Calculated properties

compound; space group; case; theory; remark; result; measured
copper(II) aluminate spinel; -; (100)-oriented surface, terminated by Cu over 2 O; r2SCAN; -; work function 5.52 eV; -
Cl₆KRhSr; P3̄1c; -; r²SCAN+rVV10; -; volume 28.4 Å³/atom; -
alpha′-Ag₃In; Pm3̄m; -; r2SCAN; -; "reflectance (450 nm) 68 %; reflectance (550 nm) 85 %; reflectance (633 nm) 86 %; reflectance (650 nm) 87 %"; -
Mg6GaAl2; C2/c; -; r2SCAN; -; "unscreened plasma energy of free electrons 5.20 eV; least unscreened plasma energy over polarisations 4.44 eV; lowest plasmon 12.38 eV; plasmonic quality −ε1/ε2 at 633 nm 1.6; sunlight absorbed by an opaque piece 16 %; daylight through a 10 nm film 15 %"; -
Pb2SmAl3O8; Pn-3m, #224; Pb on the Sm site, at the chemical potential limit most favorable to the defect; r²SCAN with HSE06 band edges; The perfect crystal gains by a distortion that a defect or a carrier set off in another calculation, so it is probably unstable at 0 K, and these numbers are for the undistorted form; formation energy with Fermi level in mid gap 0.42 eV; -
Ta4CoP; P4/mcc; -; PBEsol; -; density of states within about 0.4 eV of the Fermi level 0.739 states/eV per atom; -
Cl₆H₃Tl; R3m; -; r²SCAN+rVV10 shifted to the HSE06 gap; -; "refractive index at long wavelengths 1.70; electronic permittivity 2.88; refractive index at 589 nm 1.75; birefringence at long wavelengths 0.118; birefringence at 589 nm 0.124; Abbe number 16"; -
In₄Y; Imma; -; r2SCAN; -; "field gradient Vzz (Y) 1.83 ×10²¹ V/m²; field gradient's asymmetry (Y) 0.60"; -
Na2IrCuH6; P-3m1; -; HSE06; -; "theoretical least direct gap 2.76 eV; theoretical band gap with spin-orbit coupling 2.43 eV; theoretical least direct gap with spin-orbit coupling 2.79 eV"; -
LiBr (100)/AgScSe₂ (101̄2) interface; -; -; r²SCAN+rVV10 with HSE06 band edges; -; "valence offset (film less substrate) -1.99 eV; conduction offset (film less substrate) 2.80 eV"; -
Cl₂F₂V; P2/c; pressure: 3 GPa; rVV10; doubtful: two programs disagree under rVV10; density of states within about 0.2 eV of the Fermi level 0.685 states/eV per atom; -
MoCl₄ (molybdenum(IV) chloride); C2/m; -; HSE06; doubtful: the cells may be in different spin or electronic states, so their differences needn't come from the stated change; theoretical band gap 1.00 eV; -
Ca₈Sn₂Zn; C2/m; -; r2SCAN; -; site moments (Zn) -0.11 μB; -
C14H9Cl3N2OS; P-1; -; r²SCAN+rVV10 shifted to the HSE06 gap; -; "refractive index at long wavelengths 1.82; electronic permittivity 3.30; refractive index at 589 nm 1.87; birefringence at long wavelengths 0.234; birefringence at 589 nm 0.251; Abbe number 21"; -
Er5Ni2In4; Pbam; -; r2SCAN; -; "elastic constant (C11) 121 GPa; elastic constant (C12) 46.1 GPa; elastic constant (C13) 60.8 GPa; elastic constant (C22) 141 GPa; elastic constant (C23) 53.6 GPa; elastic constant (C33) 102 GPa"; -
amorphous Al2O3; -; Se on Al's site, mean over sites; HSE06; "this method missed its lab check; a learned potential made the glass; only 3 of 6 sites gave a value"; "vertical level above valence band (charge +1 to 0) 5.39 eV; vertical level below conduction band (charge +1 to 0) 0.03 eV"; -
Ga₃Mn₄Ti₂; C2/m; -; r2SCAN; -; largest spin moment within a sphere 3.50 μB; -
O₂PbS₂SrZn₂; P3m1; -; vdW-DF-cx; -; volume 19.3 Å³/atom; -
GaVO₄ (gallium orthovanadate); I4̄; n-type carriers; r²SCAN+SOC; -; "Seebeck coefficient at 300 K (doping 1e+18 per cm³) -589 μV/K; Seebeck coefficient at 300 K (doping 1e+19 per cm³) -392 μV/K; Seebeck coefficient at 300 K (doping 1e+20 per cm³) -202 μV/K; Seebeck coefficient at 300 K (doping 1e+21 per cm³) -64 μV/K"; -
NdP3O9·3H2O; P-6; -; r2SCAN; -; "electrons per atom (filled shells, Nd 5d) 1.1; band centre from the valence band top (filled shells, Nd 5d) -3.59 eV; electrons per atom (filled shells, H 1s) 0.3; band centre from the valence band top (filled shells, H 1s) -6.19 eV; electrons per atom (filled shells, P 3p) 1.1; band centre from the valence band top (filled shells, P 3p) -5.64 eV"; -
GaNi₅Zn₂; I4/mmm; -; r2SCAN; -; "plasma frequency 4.20 eV; rms Fermi velocity 3.71 ×10⁵ m/s; resistivity times mean free path 11.5 ×10⁻¹⁶ Ω m²; lowest plasma frequency 3.78 eV; highest plasma frequency 4.93 eV; resistivity times mean free path along best axis 8.74 ×10⁻¹⁶ Ω m²"; -
CrIrO₆Y; P3̄1c; -; r2SCAN; -; Curie Weiss temperature -779 K; -
Mg3(BO3)2; Pnnm; -; r2SCAN; -; "bulk over shear modulus 1.58; longitudinal sound speed 8.99 km/s; transverse sound speed 5.27 km/s; mean sound speed 5.84 km/s; Debye temperature 828 K; minimum lattice thermal conductivity 2.5 W/(m K)"; -
Cd2Mg3Se5; I-4m2; -; r²SCAN0; -; theoretical band gap 3.44 eV; -
GaNiSe₈V₃; R3m; -; r2SCAN; -; theoretical least direct gap 0.21 eV; -
hcp cobalt metal; -; -; r2SCAN; -; volume 10.6 Å³/atom; volume = 11.08 Å³/atom (diffraction)
MnS₄Zr₂; Cm; -; r2SCAN; -; elastic constant (C46) -9.8 GPa; -
CrF₆Ra₂; Cmce; -; r²SCAN+U; -; "Curie temperature 37 K; mean field temperature 88 K; Curie Weiss temperature 88 K; magnon bandwidth 23 meV"; -
V4W; R-3m; -; r2SCAN; -; "states at the Fermi level per eV per atom of its element (V 3d) 1.21; states at the Fermi level per eV per atom of its element (W 5d) 0.48"; -
Br₈OPu₂; Immm; -; r²SCAN+rVV10; -; "field gradient Vzz (O) 3.58 ×10²¹ V/m²; field gradient's asymmetry (O) 0.54; quadrupole coupling size (O) 2.21 MHz; highest NQR line (O) 0.632 MHz"; -
Rh8Zn5B4; Cmmm; -; r²SCAN+SOC; The undoped crystal's own electrons and holes change the coefficient by 10 μV/K or more up to 10²¹ per cm³ at 300 K, up to 10²¹ at 600 K and up to 10²¹ at 900 K, and the second set's often at heavier doping and lower temperature too. Those values hang on the overlap, and on giving electrons and holes the same relaxation time. r2SCAN can close a real gap; "undoped Seebeck coefficient with scattering by density of states (300 K) 2 μV/K; undoped Seebeck coefficient with scattering by density of states (600 K) 6 μV/K; undoped Seebeck coefficient with scattering by density of states (900 K) 5 μV/K"; -
I4/mmm La2O2Te(101) on P42/nmc HfO2(101); -; -; r²SCAN+rVV10; -; "work of separation 0.67 J/m²; shortest distance across 2.56 Å; interface dipole -1.13 eV"; -